Computed values

formula & space group & system & method & remark & result & experiment \\
\hline
chalcopyrite BeSnN$_2$ & - & T/K = 600 & r²SCAN & - & heat-carrier mean free path (median) 39 nm; median velocity of the phonons responsible for heat conduction 3.2 km/s; τ$_{median}$ of heat-conducting phonons 11 ps & - \\
C$_9$H$_{12}$N$_4$S & P-1 & - & r2SCAN + SOC & - & valence-band spin splitting 0.00 meV; valence-band spin-splitting coefficient α 0.00 eV Å; SOC-induced conduction-band spin splitting 0.00 meV; k-linear conduction-band spin-splitting coefficient 0.00 eV Å & - \\
δ-NbNi$_3$ & - & - & r²SCAN & - & absorptive part ε$_2$ of the interband dielectric function averaged from 800 to 2500 nm 35 & - \\
Y$_2$Ti$_4$O$_{11}$ (yttrium titanium oxide) & C2/c & conduction electrons & HSE06 + SOC & The electrons are so heavy that they may hop rather than move in bands, which the calculation assumes & Seebeck coefficient (1e+18 cm⁻³ doping, 300 K) -728 μV K⁻¹; Seebeck coefficient (1e+19 cm⁻³ doping, 300 K) -530 μV K⁻¹; Seebeck coefficient (1e+20 cm⁻³ doping, 300 K) -334 μV K⁻¹; Seebeck coefficient (1e+21 cm⁻³ doping, 300 K) -152 μV K⁻¹ & - \\
scheelite-type LuVO$_4$ & I4$_1$/a & holes & HSE06 + SOC & - & (S²σ/τ)_max at T = 300 K 22 ×10¹⁰ W/(m K² s); (S²σ/τ)_max at T = 600 K 39 ×10¹⁰ W/(m K² s); (S²σ/τ)_max at T = 900 K 43 ×10¹⁰ W/(m K² s) & - \\
HfO$_2$(100) [Pca2$_1$]/Rb$_2$TeCl$_6$(100) [Fm-3m] stack & - & - & r2SCAN+rVV10 with HSE06 band edges & - & ΔE$_v$ (film relative to the substrate) -0.85 eV; ΔE$_c$ (film relative to the substrate) 2.12 eV & - \\
iodargyrite (AgI) & - & - & optB86b-vdW & - & calculated minimum direct band gap 1.25 eV & band gap = 2.8 eV \\
Al$_5$C$_3$N & P6$_3$mc & - & r²SCAN & - & unit cell dimension a 3.289 Å; unit-cell parameter c 21.68 Å; D$_{calc}$ 3.023 g/cc; average nearest-neighbor distance 1.922 Å; shortest center-to-vertex distance in the C coordination polyhedron 1.887 Å; longest C–neighbour distance in the first coordination sphere 2.177 Å & a = 3.281, c = 21.67 Å (X-ray diffraction), density = 3.039 g/cm³ (X-ray density, X-ray diffraction) \\
intermetallic VCr$_3$ & Fm-3m & double counting: fixed, bands: r2scan, kelvin: 600 & r2SCAN+DMFT at 600 K with a fixed double counting & - & magnetic-ion character at the poorer band edge in DMFT, set to 0 if gapless or if a wide band determines the gap 0.00 % & - \\
ordered AlAs$_{0.5}$Sb$_{0.5}$ & R3m & +1% strain applied along the [0001] axis & HSE & - & calculated minimum direct band gap 1.101 eV & - \\
K4Ac3US8 & R-3m & - & r2SCAN+rVV10 & - & conduction-band density-of-states effective mass 0.61 m_0; 300 K effective density of conduction-band states N$_C$ 1.2e+19 per cm³; energy of the next same-spin conduction band above the lowest conduction band 0.07 eV; effective hole mass 4.0 m_0; hole density-of-states effective mass 5.7 m_0; 300 K effective density of valence-band states N$_V$ 3.4e+20 per cm³ & - \\
C$_{25}$H$_{27}$N$_3$O$_4$ & P1 & - & r2SCAN+rVV10 & - & second-order elastic constant C$_{11}$ 14.5 GPa; second-order elastic constant C$_{12}$ 8.7 GPa; second-order elastic constant C$_{13}$ 8.2 GPa; second-order elastic constant C$_{22}$ 15.4 GPa; second-order elastic constant C$_{23}$ 10.4 GPa; second-order elastic constant C$_{33}$ 17.6 GPa & - \\
hcp Pb & - & - & r²SCAN & - & L* 88; CIE 1976 a* coordinate -1; yellowness (b*) -5; C* (CIELAB color) 6 & - \\
Li$_5$AsO$_5$ & C2/m & - & r²SCAN & - & CBM effective mass 0.63 m_0 & - \\
intermetallic HfIr$_6$Ga$_5$ & Immm & - & r²SCAN & - & ratio of absorption cross-section to particle volume for a small sphere suspended in water at wavelengths of 400 to 700 nm 14 μm²/μm³; ratio of absorption cross-section to particle volume for a small sphere suspended in water at wavelengths of 700 to 1350 nm 4.8 μm²/μm³ & - \\
intermetallic La$_4$IrGa$_3$ & Pmm2 & - & r²SCAN & - & Im ε$_{inter}$ at ħω = 0.5 eV 67; Im ε$_{inter}$ at ħω = 0.75 eV 51; Im ε$_{inter}$ at ħω = 1 eV 35; Im ε$_{inter}$ at ħω = 1.25 eV 28; Im ε$_{inter}$ at ħω = 1.5 eV 24; Im ε$_{inter}$ at ħω = 2 eV 20 & - \\
Mg9AgIn2 & P4/mmm & - & r²SCAN & - & real permittivity ε′ at 633 nm -30; imaginary relative permittivity (2nk) at 633 nm 13 & - \\
SrZnOTe & P63mc & at 300 K & r²SCAN & - & median v$_g$ (heat carriers, highest-κ direction) 1.5 km/s; median relaxation time of heat-carrying phonons along the highest-κ direction 11 ps & - \\
Sr$_5$V$_3$O$_{13}$ (strontium vanadium oxide) & P6$_3$/m & - & r²SCAN & - & magnetization M 0.00 μB per atom & - \\
C$_{18}$H$_8$N$_2$ & P2$_1$/c & - & r2SCAN+rVV10 & - & mean atoms-in-molecules (AIM) charge on C 0.10 e; mean atoms-in-molecules (AIM) charge on N -1.28 e & - \\
GaN (gallium nitride) & - & Ca-P pair (Ca$_\text{Ga}$–P$_\text{N}$) & HSE & Ca_Ga–P_N(+5) can rearrange into a lower defect; Ca_Ga–P_N(+5) may not be converged; Ca_Ga–P_N can rearrange into a lower defect & metastable trap level E$_t$ − E$_v$ (+4/+5) 0.74 eV; metastable trap depth E$_c$ − E$_t$ (+4/+5) 2.46 eV & - \\
La2MgTiO6 & C2/m & - & r²SCAN & - & abs(C$_Q$) for Mg 1.80 MHz; max. NQR freq. (Mg) 0.514 MHz; titanium electric field gradient (V$_{zz}$) -0.88 ×10²¹ V/m²; asymmetry parameter η of the Ti EFG tensor 0.10; abs(C$_Q$) for Ti 5.28 MHz; max. NQR freq. (Ti) 1.13 MHz & - \\
Ra$_2$IrNiO$_6$ (radium iridium nickel oxide) & Fm-3m & Cu dopant on a Ni site (Cu$_\text{Ni}$), 1 of 4 replaced & SCAN0 & doubtful: the cell's symmetry or starting geometry may have kept it from a lower structure & calculated HOMO-LUMO energy gap ΔE$_{HL}$ 0.000 eV & - \\
Y2NiIn8 & P4/mmm & - & r²SCAN & - & root-mean-square Fermi velocity 0.73 ×10⁶ m/s; ħω_ln 11 meV; ħω̄_2 14 meV; electron-phonon coupling constant λ times mean square phonon energy 68 meV²; median phonon energy weighted by α²F(ω)/ω 12 meV; energy of the highest-frequency phonon mode 23 meV & - \\